Reported measurements

compound, source, volume of the unit cell [Å³]
"V (Im-3m, 2 atoms per cell, diffraction)", lab-measured, 27.55
"Rb2In2Sb3 (P21/c, Z = 8, 293 K, diffraction)", lab-measured, 2044